Simulation summary

formula  symmetry  system  functional  remark  result  experiment
tetragonal Al1 B2 Mn2  P4/mbm  -  PBEsol  -  electronic density of states near the Fermi level (within about 0.4 eV) 0.541 states/eV per atom; spin polarization P close to the Fermi level 31.89 %; largest single-site spin moment (m_max) 0.479 Bohr magnetons  Al1 B2 Mn2 (Cmmm): ordered moment = 0.71 μB (for Mn, 1.6 K, neutron powder diffraction)
rhombohedral Cl1 Li1 Se1 Sr1  R-3m  -  r2SCAN+rVV10  -  ΔEf -2.19 eV per atom  -
Rb3Cd2Cl7  I4/mmm  -  r2SCAN+rVV10  -  principal component of the electric field gradient at the cadmium site -2.37 ×10²¹ V/m²; EFG asymmetry parameter η at the Cd site 0.00  -
orthorhombic ordered Rb0.5K0.5C  Pnma  (010) surface plane, 8.6 Å thick film  r2SCAN  -  surface electron affinity 0.50 eV  -
triclinic Gd1 I5 Ru1 Y3  P1  -  HSE06  -  calculated minimum direct band gap 0.53 eV  -
hexagonal Ba1 Nb3 O6  P-62m  -  r2SCAN, from the Fermi surface  -  mean plasma energy ħω_p 1.94 eV  -
monoclinic Br5 Ca4 P1  C2/m  -  r2SCAN+rVV10  -  Pugh's ratio B/G 1.62; longitudinal elastic wave velocity (vl) 3.83 km/s; transverse sound velocity 2.23 km/s; average sound speed v_avg 2.47 km/s; θD 237 K; κ_min 0.48 W m-1 K-1  -
monoclinic Ge1 O5 Pb3  P2_1  O_{i} center  r2SCAN with HSE06 band edges  further charges may be stable  N_unpaired (q = +2) 0.00; N_unpaired (q = +1) 1; N_unpaired (q = 0) 0.00; N_unpaired (q = -2) 0.00  -